Simulation summary

## CaCeInCl6 (P-31c)
r2SCAN+U results
conduction-band density-of-states effective mass: 34 m0
effective density of states for electrons at T = 300 K: 5e+21 per cm³
CB1–CB2 separation within the CBM spin channel: 0.00 eV
energy distance to the bottom of the conduction band of opposite spin: 0.83 eV
valence band DOS mass: 22 m0
N_V (300 K): 2.5e+21 per cm³

## LiCmOSe (P4/nmm)
r²SCAN results
conduction-band density-of-states effective mass: 0.41 m0
effective density of states for electrons at T = 300 K: 6.5e+18 per cm³
CB1–CB2 separation within the CBM spin channel: 0.32 eV
hole eff. mass: 1.0 m0
valence band DOS mass: 4.5 m0
N_V (300 K): 2.4e+20 per cm³

## MgBr2·6H2O (C2/m)
r2SCAN+rVV10 results
conduction-band density-of-states effective mass: 0.42 m0
effective density of states for electrons at T = 300 K: 6.8e+18 per cm³
energy offset of the second conduction band from the first: 2.31 eV
hole eff. mass: 4.5 m0
valence band DOS mass: 6.8 m0
N_V (300 K): 4.4e+20 per cm³

## bismuth oxyselenide (I4/mmm)
r²SCAN results
conduction-band density-of-states effective mass: 0.21 m0
effective density of states for electrons at T = 300 K: 2.5e+18 per cm³
energy offset of the second conduction band from the first: 3.46 eV
hole eff. mass: 0.64 m0
valence band DOS mass: 3.5 m0
N_V (300 K): 1.7e+20 per cm³
observed: hole mass = 2.41 m_e (single crystal, longitudinal, ARPES)

## RbPuGe2Cl8 (P-1)
r2SCAN+rVV10 results
conduction-band density-of-states effective mass: 12 m0
effective density of states for electrons at T = 300 K: 1e+21 per cm³
CB1–CB2 separation within the CBM spin channel: 0.02 eV
energy distance to the bottom of the conduction band of opposite spin: 1.46 eV
valence band DOS mass: 19 m0
N_V (300 K): 2.1e+21 per cm³

## Mn2BiNaCl8 (P2/m)
r2SCAN+U+rVV10 results
conduction-band density-of-states effective mass: 2.5 m0
effective density of states for electrons at T = 300 K: 1e+20 per cm³
CB1–CB2 separation within the CBM spin channel: 0.27 eV
hole eff. mass: 4.0 m0
valence band DOS mass: 6.1 m0
N_V (300 K): 3.8e+20 per cm³

## UIn2PbBr8 (P-1)
r2SCAN+U results
conduction-band density-of-states effective mass: 9.3 m0
effective density of states for electrons at T = 300 K: 7.2e+20 per cm³
CB1–CB2 separation within the CBM spin channel: 0.10 eV
energy distance to the bottom of the conduction band of opposite spin: 0.99 eV
hole eff. mass: 2.7 m0
valence band DOS mass: 2.0 m0

## TaTlCs2O4 (Imm2)
r²SCAN results
conduction-band density-of-states effective mass: 2.5 m0
effective density of states for electrons at T = 300 K: 1e+20 per cm³
energy offset of the second conduction band from the first: 0.56 eV
hole eff. mass: 2.1 m0
valence band DOS mass: 3.3 m0
N_V (300 K): 1.5e+20 per cm³

## CaCu2F9 (P321)
r²SCAN results
conduction-band density-of-states effective mass: 20 m0
effective density of states for electrons at T = 300 K: 2.3e+21 per cm³
CB1–CB2 separation within the CBM spin channel: 0.86 eV
hole eff. mass: 21 m0
valence band DOS mass: 16 m0
N_V (300 K): 1.6e+21 per cm³

## Cr2YBa2F11 (P32)
r2SCAN+U results
conduction-band density-of-states effective mass: 9.7 m0
effective density of states for electrons at T = 300 K: 7.6e+20 per cm³
CB1–CB2 separation within the CBM spin channel: 0.00 eV
energy distance to the bottom of the conduction band of opposite spin: 1.11 eV
valence band DOS mass: 19 m0
N_V (300 K): 2.1e+21 per cm³

## Sr5TeSe4 (I4/m)
r2SCAN+rVV10 results
conduction-band density-of-states effective mass: 0.87 m0
effective density of states for electrons at T = 300 K: 2e+19 per cm³
energy offset of the second conduction band from the first: 0.55 eV
hole eff. mass: 0.80 m0
valence band DOS mass: 1.6 m0
N_V (300 K): 4.9e+19 per cm³

## LiSb3O4Br2 (Amm2)
r²SCAN results
conduction-band density-of-states effective mass: 0.63 m0
effective density of states for electrons at T = 300 K: 1.3e+19 per cm³
energy offset of the second conduction band from the first: 0.37 eV
hole eff. mass: 1.0 m0
valence band DOS mass: 1.9 m0
N_V (300 K): 6.5e+19 per cm³